Calculated properties

HSE06 gives rhombohedral Bi6TeO12 (R-3) a theoretical least direct gap of 3.79 eV, a theoretical band gap with spin-orbit coupling of 3.34 eV and a theoretical least direct gap with spin-orbit coupling of 3.61 eV.
HSE06 gives monoclinic CaFeO2Cl (C2/m) a theoretical least direct gap of 3.76 eV.
HSE06 predicts that monoclinic Rb3CePu2Se6 (C2/m) has a theoretical least direct gap of 2.31 eV.
HSE06 gives K2MnSi3O8 (P1) a theoretical least direct gap of 4.04 eV.
r2SCAN+U gives orthorhombic Y3MnO6 (Cmc21) a theoretical least direct gap of 1.61 eV.
HSE06 gives Y2Pd2O7 (Fd-3m) a theoretical least direct gap of 2.97 eV and a theoretical band gap with spin-orbit coupling of 2.65 eV.
HSE06 gives RbLi6BiO6 (R-3m) a theoretical least direct gap of 3.35 eV, a theoretical band gap with spin-orbit coupling of 3.27 eV and a theoretical least direct gap with spin-orbit coupling of 3.40 eV.
HSE06 gives trigonal Mg5Te4Se (P3m1) a theoretical least direct gap of 2.71 eV.
Experiment gives KBiSe2 (alloy, Fm-3m) a band gap of 0.84 eV (diffuse reflectance). QSGW with the vertex predicts that beta-KBiSe2 (structure relaxed with r2SCAN+rVV10) has a theoretical least direct gap of 2.34 eV.
r2SCAN+U predicts that triclinic CaFeV(P2O7)2 (P1) has a theoretical least direct gap of 1.18 eV.
HSE06 predicts that triclinic K5NaLiAl3Ge2O12 (P1) has a theoretical least direct gap of 4.84 eV and a theoretical band gap with spin-orbit coupling of 4.84 eV.
HSE06 predicts that K2ZnPu3O12 (P-1) has a theoretical least direct gap of 2.46 eV.
HSE06 predicts that CrH2Cl6 (C2/c) has a theoretical least direct gap of 1.15 eV.
HSE06 gives rhombohedral CsTl2In3F12 (R-3m) a theoretical least direct gap of 5.29 eV, a theoretical band gap with spin-orbit coupling of 5.25 eV and a theoretical least direct gap with spin-orbit coupling of 5.25 eV.
HSE06 predicts that tetragonal Sr2PoO (P4/nmm) has a theoretical least direct gap of 2.63 eV.
HSE06 gives rhombohedral FrKBr2 (R-3m) a theoretical least direct gap of 5.16 eV, a theoretical band gap with spin-orbit coupling of 4.96 eV and a theoretical least direct gap with spin-orbit coupling of 4.96 eV.
r2SCAN predicts that triclinic Ba(AsF6)F (P-1) has a theoretical least direct gap of 4.96 eV.
HSE06 gives orthorhombic RbTb2Ag3Te5 (Cmcm) (remark: 4f levels left out) a theoretical least direct gap of 1.70 eV, a theoretical band gap with spin-orbit coupling of 1.36 eV and a theoretical least direct gap with spin-orbit coupling of 1.52 eV.
Experiment gives MnGa2Se4 (I-4) a band gap of 2.67 eV (defective chalcopyrite, single crystal, 0 K, temperature-dependent optical absorption) and a band gap of 2.5 eV (single crystal, 298 K, optical absorption edge). HSE06 gives defect chalcopyrite manganese gallium selenide a theoretical least direct gap of 2.70 eV and a theoretical band gap with spin-orbit coupling of 2.65 eV.
HSE06 gives monoclinic K6Ti2O7 (P21/c) a theoretical least direct gap of 5.04 eV and a theoretical band gap with spin-orbit coupling of 5.03 eV.
HSE06 gives C5N (R-3c) a theoretical least direct gap of 1.63 eV.
HSE06 predicts that BaPdTeO6 (P312) has a theoretical least direct gap of 3.32 eV, a theoretical band gap with spin-orbit coupling of 3.27 eV and a theoretical least direct gap with spin-orbit coupling of 3.27 eV.
HSE06 gives orthorhombic TlCuHfS3 (Pnma) a theoretical least direct gap of 1.75 eV.
r2SCAN predicts that Sr2H3Cl (P-3m1) has a theoretical least direct gap of 2.62 eV.